Calculated properties

| compound | space group | case | method | remark | calculated band gap [eV] | observed |
|---|---|---|---|---|---|---|
| TlAl$_{2}$SbO$_{6}$ | C2/m | - | HSE06 hybrid DFT | - | 4.70 | - |
| PdTeSe | P21/c | - | r2SCAN meta-GGA | - | 0.00 | - |
| Hg2WO4 | P2/c | - | an optimally tuned hybrid with spin-orbit coupling | - | 3.58 | - |
| CsAlF$_{4}$ | I4$_{1}$/a | - | DD-r²SCANH with spin-orbit coupling | - | 13.17 | - |
| PtNiSe2 | - | sheet, two layers, turned 180°, Se over Se | PBE+D3(BJ) | - | 0.00 | - |
| Sc$_{2}$GaN$_{3}$ | Immm | lattice fixed to that of Sc$_{2}$InN$_{3}$ | r2SCAN meta-GGA | - | 1.25 | - |
| LuAuGe | F$\bar{4}$3m | - | HSE06 hybrid DFT | - | 0.27 | - |
| KGeTaS$_{5}$ | P$\bar{1}$ | - | HSE06 hybrid DFT | - | 1.55 | - |
| GaInN2 | R3m | - | DFT (PBE) | doubtful: the gap is so narrow that the bands may be crossed or inverted | 0.08 | In0.5Ga0.5N (alloy, wurtzite, P63mc): band gap 1.75 eV (film, 295 K, optical absorption) |
| NiZrTiS$_{4}$ | Cm | - | HSE06 hybrid DFT | - | 0.56 | - |
| Ba$_{3}$Zn$_{2}$As$_{4}$ | C2/m | - | HSE06 hybrid DFT | - | 0.00 | - |
| Na$_{2}$Mg$_{6}$O$_{7}$ | R$\bar{3}$m | - | HSE06 hybrid DFT | - | 0.00 | - |
| Sc$_{3}$CuO | R$\bar{3}$c | - | r²SCAN+rVV10 | - | 0.00 | - |
| Co$_{2}$(PO$_{4}$)(OH) | Pnnm | - | r²SCAN+U | - | 3.16 | - |
| orthorhombic BiMnO$_{3}$ | - | - | r²SCAN+U+rVV10 | - | 0.32 | BiMnO3 (monoclinic distorted perovskite, C2/c): band gap 0.9 eV (powder, soft X-ray emission and absorption) |
| K$_{2}$PbSnO$_{3}$ | R3m | - | HSE06 hybrid DFT | - | 2.03 | - |
| NiP | Pbca | - | r2SCAN meta-GGA | - | 0.00 | - |
| sphalerite ZnTe | - | - | PBE0@PBE | - | 2.90 | band gap 2.3 eV (zincblende) |
| cubic BaF$_{2}$ | - | under uniaxial strain of -2.4% in the [001] direction | WC | - | 6.83 | unstrained BaF2 (Fm-3m): band gap 10.6 eV |
| Cs$_{4}$RaSbBr$_{3}$ | R3m | - | HSE06 hybrid DFT | - | 1.15 | - |
| buckhornite (Pb$_{2}$BiAuTe$_{2}$S$_{3}$) | - | - | r²SCAN+rVV10 | - | 0.00 | - |
| (010) TaWO$_{4}$ surface | Cmmm | 3.5 Å slab | DFT (PBE) | - | 0.00 | - |
| AlCl3F6 | R-3, No. 148 | - | HSE06 hybrid DFT | - | 4.54 | - |
| Li$_{3}$Be$_{2}$I$_{7}$ | C2/m | - | r²SCAN+rVV10 | - | 4.10 | - |